Computed values

When YPd2Bi [Pmmn, No. 59] is calculated with r2SCAN, the heat of formation is -0.8 eV atom⁻¹.
When MgFeInO4 [Imma, No. 74] is calculated with r2SCAN+U, the heat of formation is -2.1 eV atom⁻¹.
When ZrAuAl2 [P4/mmm] is calculated with SCAN (remark: doubtful: it includes the strain energy of another functional's geometry), the heat of formation is -0.7 eV atom⁻¹.
We ran r2SCAN+rVV10 on Ti2NbSe6 [C2/m, No. 12] and found that its heat of formation is -1.2 eV atom⁻¹.
When Li2ZrF6 (dilithium hexafluorozirconate) [P-31m, No. 162] is calculated with SCAN, the heat of formation is -3.7 eV atom⁻¹.
We ran r2SCAN+rVV10 on CuIn5Te8 [P-42m, No. 111] and found that its heat of formation is -0.4 eV atom⁻¹.
We ran r2SCAN on Zr2GeO6 [P-1, No. 2] and found that its heat of formation is -3.1 eV atom⁻¹.
When Cs3Pu3SbSe8 [R-3m, No. 166] is calculated with r2SCAN+rVV10, the heat of formation is -1.5 eV atom⁻¹.
When Sn2W2S3Se5 [P3m1] is calculated with rev-vdW-DF2, the heat of formation is -0.3 eV atom⁻¹.
When Rb5AgPoO2 [P4/mmm] is calculated with r2SCAN+rVV10, the heat of formation is -1.1 eV atom⁻¹.
In the lab, MgB2 (P6/mmm) shows a formation enthalpy of -51.5 kJ/mol (calorimetry). We ran PBEsol on AlB2-type magnesium diboride and found that its heat of formation is -0.1 eV atom⁻¹.
When Sr3Zn2Al9 [Immm, No. 71] is calculated with r2SCAN, the heat of formation is -0.2 eV atom⁻¹.